According to optB86b-vdW, Bi2Te3 (C2/m, #12) has a cell volume per atom of 33.9 Å³ per atom. When Bi2Te3 (R-3m) is measured, the volume is 33.87 Å³/atom (diffraction).
According to PET-MAD-S 1.6 (machine-learned potential), Ga7P2Bi3Sb2 (R3m, #160) has a cell volume per atom of 27.6 Å³ per atom.